{"compound": "orthorhombic TiGeO4", "space_group": "Cmmm", "system": "(010) face, t_film = 13.0 Å", "method": "WC", "surface electron affinity χ [eV]": 6.4}
{"compound": "Ti3V3GeSi2", "space_group": "P-62m", "method": "PET-OMat-S (machine-learned potential)", "compression modulus [GPa]": 156}
{"compound": "orthorhombic GaTa", "space_group": "Cmmm", "system": "-3% [010] uniaxial strain", "method": "DFT-PBE", "min. optical phonon freq. at Γ (imag. as negative) [cm^-1]": 67.05}
{"compound": "tetragonal CoO2", "space_group": "I4_1/amd", "method": "DFT-r2SCAN", "maximum magnetic moment on an individual atom [μB]": 0.59, "volume magnetization μ0M [T]": 0.41, "Fermi-level spin polarization magnitude [%]": 83, "energy by which FM order is favored over the best competing order [meV per magnetic atom]": 11}
{"compound": "monoclinic ZrTiN2Cl2", "space_group": "P2/m", "system": "freestanding sheet, number of layers: 1", "method": "DFT-r2SCAN", "remark": "doubtful: it includes the strain energy of another functional's geometry", "cleavage energy [J m⁻²]": 0.0}
{"compound": "Lu", "space_group": "P63/mmc", "method": "DFT-PBEsol", "density of states within about 0.2 eV of the Fermi energy [states/eV per atom]": 1.634, "Fermi velocity averaged over the Fermi surface [10⁵ m/s]": 3.053, "unscreened plasma energy averaged over polarisation directions [eV]": 4.385, "in-plane Drude plasma frequency [eV]": 3.714, "ħω_p,c [eV]": 5.486, "⟨ρλ⟩ (orientational average) [10⁻¹⁶ Ω m²]": 9.428}
{"compound": "delafossite AgAlO2", "space_group": "R-3m", "system": "gap: HSE06, wavelength: 532, thickness: 500", "method": "an independent-particle absorption spectrum (r2SCAN, shifted to HSE06's gap)", "Abbe number (νd)": 16.3}
{"compound": "rhombohedral CsCON", "space_group": "R-3c", "method": "DFT-HSE06", "calculated band-gap energy [eV]": 5.6}
{"compound": "Cs2PdBr3Cl", "space_group": "Amm2", "method": "r2SCAN+rVV10", "volumetric mass density [g cm⁻³]": 3.90, "E_hull (compound itself excluded from the hull) [meV per atom]": 20, "cohesive energy of the solid [eV atom⁻¹]": 3.13}
{"compound": "orthorhombic Ce2Si3", "space_group": "Cmcm", "method": "DFT-PBE", "net magnetization [μB per atom]": 0.0}
{"compound": "trigonal SrGaSnH", "space_group": "P3m1", "system": "+1.5% [0001] uniaxial strain", "method": "GLLB-SC", "calculated band-gap energy [eV]": 0.9}
{"compound": "triclinic S2O3Cl4", "space_group": "P-1", "method": "r2SCAN+D4", "volumetric mass density [g cm⁻³]": 2.21, "E_hull (compound itself excluded from the hull) [meV per atom]": 76}
{"compound": "monoclinic KAgBeF5", "space_group": "C2/c", "method": "DFT-r2SCAN", "largest altermagnetic splitting between spin-up and spin-down bands [eV]": 0.18, "average AM spin splitting [eV]": 0.046, "energy of the lowest non-altermagnetic order relative to the lowest altermagnetic order [meV per magnetic atom]": 0.1}
{"compound": "orthorhombic Na2ZnSe2", "space_group": "Ibam", "method": "r2SCAN+rVV10", "volumetric mass density [g cm⁻³]": 3.87, "E_hull (compound itself excluded from the hull) [meV per atom]": 8, "cohesive energy of the solid [eV atom⁻¹]": 2.97}
{"compound": "trigonal SmThN2Br", "space_group": "P3m1", "method": "DFT-r2SCAN", "E_form [eV atom⁻¹]": -2.0}
{"compound": "rock-salt NaI", "method": "DFT-PBEsol", "modulus of rigidity (Hill average) [GPa]": 9.15, "VRH Young's modulus [GPa]": 23.31, "C11 [GPa]": 36.19, "C12 [GPa]": 7.59, "C44 [GPa]": 6.74, "Poisson's ratio (Voigt–Reuss–Hill average)": 0.273, "measured": "shear modulus 8.5 GPa (cubic, 293 K, polycrystal average from single-crystal data), Young's modulus 22 GPa, C11 30.07 GPa (cubic, single crystal, 300 K), C12 8.8 GPa (NaCl structure, single crystal, 298 K, adiabatic, ultrasonic), C44 7.37 GPa (single crystal, 293 K, ultrasonic), Poisson's ratio 0.27 (polycrystal, 298 K)"}
{"compound": "trirutile LiNiFeF6", "space_group": "P4_2nm", "method": "DFT-r2SCAN", "E_form [eV atom⁻¹]": -2.6}
{"compound": "hexagonal BaAgP3O9", "space_group": "P-6c2", "method": "r2SCAN+rVV10", "net magnetization [μB per atom]": 0.0}
{"compound": "hexagonal CaCuP", "space_group": "P6_3/mmc", "method": "DFT-r2SCAN", "compression modulus [GPa]": 81}
{"compound": "tetragonal K2ZnGeS4", "space_group": "I-4", "method": "DD-RSH-CAM with spin-orbit coupling", "calculated band-gap energy [eV]": 4.6}
{"compound": "rhombohedral CdZnNCl", "space_group": "R3m", "system": "(11-20) face, t_film = 3.5 Å", "method": "PBE+D3", "surface electron affinity χ [eV]": 3.6}
{"compound": "tetragonal NbAs", "space_group": "I4_1md", "system": "using the NbP cell parameters", "method": "PET-OMAD-S (machine-learned potential)", "compression modulus [GPa]": 251, "measured": "NbAs (tetragonal, I41md): bulk modulus 180 GPa (high-pressure XRD)"}
{"compound": "BiCuO3", "space_group": "R3c", "method": "DFT-r2SCAN", "maximum magnetic moment on an individual atom [μB]": 0.75, "volume magnetization μ0M [T]": 0.00, "energy by which FM order is favored over the best competing order [meV per magnetic atom]": -116}
{"compound": "tetragonal NaLiS", "space_group": "P4/nmm", "method": "DFT-r2SCAN", "calculated band-gap energy [eV]": 3.9}
{"compound": "tetragonal UZrO4", "space_group": "P4/mmm", "method": "DFT-r2SCAN", "remark": "the magnetic order is undecided", "maximum magnetic moment on an individual atom [μB]": 1.70}
{"compound": "tetragonal CoPt4CuAl2", "space_group": "I4/mmm", "method": "DFT-r2SCAN", "calculated band-gap energy [eV]": 0.0}
{"compound": "orthorhombic Nb2MoN3", "space_group": "Immm", "method": "MACE-MPA-0 (machine-learned potential)", "min. optical phonon freq. at Γ (imag. as negative) [cm^-1]": -179.8}
{"compound": "Ca3Fe3O8", "space_group": "Cm", "method": "r2SCAN+U", "cell volume per atom [A^3/atom]": 12}
{"compound": "cubic LiScPb", "space_group": "F-43m", "method": "DFT-r2SCAN", "volumetric mass density [g cm⁻³]": 5.60, "E_hull (compound itself excluded from the hull) [meV per atom]": 154, "cohesive energy of the solid [eV atom⁻¹]": 3.20}
{"compound": "hexagonal Lu3Si3C2H", "space_group": "P-62m", "method": "DFT-r2SCAN", "volumetric mass density [g cm⁻³]": 8.45, "cohesive energy of the solid [eV atom⁻¹]": 5.20, "total density of states (TDOS) at EF [per eV per atom]": 0.177}
{"compound": "LiRu2Sb", "space_group": "Fm-3m", "method": "DFT-r2SCAN", "net magnetization [μB per atom]": 0.0}
{"compound": "tetragonal InGaPSb", "space_group": "P4mm", "method": "DFT-PBEsol", "density of states within about 0.2 eV of the Fermi energy [states/eV per atom]": 0.343, "Fermi velocity averaged over the Fermi surface [10⁵ m/s]": 8.837, "modulus of rigidity (Hill average) [GPa]": 13.45, "VRH Young's modulus [GPa]": 37.01, "C11 [GPa]": 65.76, "C12 [GPa]": 44.82}